Li₄NbO₁₂Ta₃ [R3] | r²SCAN | specific heat (300 K) 0.451 J/g·K
Ti5Ru4Al [P4/mmm] | r²SCAN | incompressibility 198 GPa
MgTi2NiIr2Al2 [P-4m2] | r²SCAN | aluminum 3p occupation number per atom 2.7 | normalized first moment of the occupied Al 3p projected density of states about the VBM -3.56 eV
CsIO₃ (cesium iodate) [Pmn2₁] | r²SCAN | static relative permittivity 6.5
Li₂CuP₂O₇ (lithium copper pyrophosphate) [C2/c] | r²SCAN | electron effective mass m* 49.00 m₀
F₁₂Hg₃MgRb₂ [R-3m] | r²SCAN | mean Hg spin moment together with the spin it induces in its surroundings 0.46 μ_B
MgMnPdAu [F-43m] | r²SCAN | ω_p 5.50 eV | Fermi velocity v_F (rms) 7.94 ×10⁵ m/s | ρλ 13.8 ×10⁻¹⁶ Ω m²
As₂Cl₆O₂ [P2₁/c] | r²SCAN+rVV10 | incompressibility 11 GPa
demicheleite-(I) (bismuth sulfoiodide) | r²SCAN | ΔE_f -0.49 eV per atom [measured: formation enthalpy = -121.7 kJ/mol (powder, 298 K, EMF of concentration cells)]
Ge₂MnNi₃ [P6₃/mmc] | r²SCAN, harmonic | lowest Γ-point optical phonon frequency (r2SCAN, negative if imaginary) 64 cm-1 | largest vibrational wavenumber at the Brillouin-zone centre (r2SCAN, LO shift omitted) 275 cm-1 | minimum r2SCAN phonon frequency at cell-doubling zone-boundary points (negative if imaginary) 36 cm-1 | r²SCAN minimum phonon frequency (negative if imaginary, otherwise set to 0) 0 cm-1 | highest frequency in the r²SCAN phonon dispersion 292 cm-1 | avg. phonon freq. (DFT, r2SCAN) 172 cm-1
Cu2CdGeSe2S2 [Fmm2] | r²SCAN + spin-orbit coupling (remark: The undoped crystal's own electrons and holes change the coefficient by 10 μV/K or more up to 10¹⁸ per cm³ at 600 K and up to 10¹⁹ at 900 K, and the second set's often at heavier doping and lower temperature too. Those values, of which some even have their sign reversed, hang on the gap, and on giving electrons and holes the same relaxation time. r2SCAN usually makes a gap too narrow. HSE06 gives these bands a gap of 1.19 eV) | S_undoped(300 K) -594 μV/K | S_undoped(600 K) -274 μV/K | S_undoped(900 K) -177 μV/K
anatase TiO2 [I41/amd], interstitial H | HSE (remark: shallow levels aren't counted) | only stable defect charge 1 e
AlC₂Hf₄Se(11-20) surface [P-6m2], thickness t = 8.3 Å | r²SCAN | nearest-neighbor distance averaged over all atoms 2.322 Å | extent of the slab's atomic coordinates along the surface normal 7.703 Å | minimum atomic pair distance r_min 2.164 Å
SrAgRu2O8 [C2/m] | HSE | magnitude of the largest Ru magnetic moment within atomic spheres 0.63 μ_B | magnitude of the largest O magnetic moment within atomic spheres 0.18 μ_B
K₂FeO₄ (potassium ferrate) [Cmcm] | GGA-PBEsol | atomic volume 17.5 A^3/atom
Ni₃Rh₄ [Immm] | r²SCAN | T_Curie 848 K | magnetic transition temperature (MFA) 1140 K | θ_CW 1090 K | magnon energy bandwidth 1140 meV
Mo₅Nb₂W₅ [P2/c], biaxially strained by +0.5% in the (001) plane | GGA-PBEsol | atomic volume 15.9 A^3/atom
Hg₂S₆SeTeZn₆ [Imm2], biaxially strained by -1.6% in the (001) plane | PET-OMat-S (machine-learned potential) | atomic volume 23.0 A^3/atom
Ag₂Au₈Si [Imm2] | r²SCAN | average partial charge on silver by Bader partitioning 0.29 e | average partial charge on gold by Bader partitioning -0.23 e | average partial charge on silicon by Bader partitioning 1.24 e
NiV₂ [P-3m1] | PET-OMat-S (machine-learned potential) (remark: without LO-TO splitting) | maximum zone-center phonon frequency (no LO-TO splitting) 272 cm-1
AgS₂Te [Pmn2₁] | r²SCAN+rVV10 | total DOS at the Fermi energy calculated with SOC 0.18 per eV per atom
Zn4Te3Se [P-43m], Li on Zn's site | a hydrogen-like model (on r²SCAN+rVV10's band mass) (remark: a hydrogen-like estimate) | acceptor ionisation energy (E_A − E_V) 0.08 eV | ionization energy of the deepest defect level, measured from the nearer band edge 0.08 eV
AlAuTi [F-43m] | GGA-PBEsol | atomic volume 18.4 A^3/atom
LuFe2O4 [R-3m] | r²SCANh | ΔE_f -2.46 eV per atom